DFT results

cubic Ag2O by r2SCAN+rVV10 => formation energy per atom -0.13 eV atom⁻¹ [lab value: formation enthalpy -31 kJ/mol (298 K, Kubaschewski thermochemical tables)]
intermetallic Sr2Cu3InSn4 (P-4m2) by r²SCAN => formation energy per atom -0.36 eV atom⁻¹
C16H11BrO (P1) by r2SCAN+D3(BJ) => formation energy per atom -0.10 eV atom⁻¹
EuFeGe3 (europium iron germanide) (I4mm) by r²SCAN => formation energy per atom -0.30 eV atom⁻¹
Sr2ZrTiO6 (strontium zirconium titanium oxide) (P21/c) by r2SCAN+rVV10 (remark: doubtful: it includes the strain energy of another functional's geometry) => formation energy per atom -3.61 eV atom⁻¹
YCrO4 (I41/amd) by r²SCAN => formation energy per atom -2.83 eV atom⁻¹
intermetallic YbAuAl (Pnma) by r²SCAN => formation energy per atom -0.81 eV atom⁻¹
Ru3B (P6322) by r²SCAN => formation energy per atom 0.17 eV atom⁻¹